Simulation summary

At the PBEsol level, hexagonal NiAlP [P6₃/mmc, No. 194] shows a volume of 13 Å³/atom.
When C10H22I2N10NiS2 (P-1) is measured, the volume is 11.68 Å³/atom (293 K, diffraction). At the r2SCAN+rVV10 level, triclinic C₁₀H₂₂I₂N₁₀NiS₂ [P-1, No. 2] shows a volume of 11 Å³/atom.
According to r2SCAN, orthorhombic CoVGe [Pnma, No. 62] has a volume of 13 Å³/atom.
At the HSE06 level, cubic Sc₅La₃O₁₂ [Ia-3d, No. 230] shows a volume of 14 Å³/atom.